Calculated properties

triclinic B1 Br1 C20 F14 (P-1, No. 2) / r²SCAN+rVV10 / electrons per atom (filled shells, F 2p) 5.2 / band centre from the valence band top (filled shells, F 2p) -6.34 eV
SnZn4Se5 (I-4m2) / hybrid DFT (HSE06) / volume 25.6 Å³/atom
monoclinic Cu2 Pd2 Ta1 (C2/m, No. 12) / DFT (r2SCAN) / elastic constant (C11) 303 GPa / elastic constant (C12) 182 GPa / elastic constant (C13) 129 GPa / elastic constant (C22) 252 GPa / elastic constant (C23) 178 GPa / elastic constant (C33) 282 GPa
tetragonal Cs1 Li1 S2 Zn1 (I-4m2, No. 119) / DFT (PBEsol) / lowest optical phonon at the zone centre (negative if imaginary) 64.07 cm⁻¹ / mean electronic relative permittivity 4.782 / long-wavelength refractive index (mean over directions) 2.187 / birefringence (extraordinary less ordinary index) -0.133
KZnP (P63/mmc), at 600 K / DFT (r2SCAN) / frequency below which heat is carried in 100 nm grains (50%) 84 cm-1 / frequency below which heat is carried in 100 nm grains (90%) 162 cm-1
HfS₂(0001) with a NbIr₃(111) overlayer / r²SCAN+rVV10 / shortest distance across 2.31 Å / interface dipole 0.11 eV
orthorhombic Ir1 Ni5 Rh6 (Cmmm, No. 65) / DFT (r2SCAN) / volume 12.7 Å³/atom
monoclinic K1 Na1 O4 Ru1 (P2₁/m, No. 11) / r²SCAN shifted to the HSE06 gap / theoretical onset above band gap 0.05 eV / onset of direct absorption at 10 per μm 2.83 eV / direct absorption at 589 nm 0.00 per μm / efficiency of an ideal solar cell 0.5 μm thick by direct absorption 7.2 %
hexagonal Ga₂S₃ / DFT (r2SCAN) / bulk modulus 38 GPa; vs measured: Ga2S3 (Cc): bulk modulus 49 GPa (powder, high-pressure X-ray diffraction data of Lai et al.)
trigonal Nb1 Se2 Te2 Zr1 (P-3m1, No. 164), on the lattice of ZrTiSe2Te2 / PBEsol+DMFT / largest lasting moment of a d shell in the paramagnet 0.356 μB / largest instantaneous moment of a d shell 1.740 μB / mass enhancement of the quasiparticles 1.205
Y₃Si₅ in contact with BeTe(001) / DFT (r2SCAN) / interface energy -0.591 J/m²
tetragonal Al4 Cu1 Ga2 La1 (P4/mmm, No. 123) / hybrid DFT (HSE06) / density of states within about 0.2 eV of the Fermi level 0.206 states/eV per atom / shear modulus (Hill average) 46.85 GPa / Young's modulus (Hill average) 118.5 GPa / elastic constant C11 115.9 GPa / elastic constant C12 63.78 GPa / elastic constant C13 59.28 GPa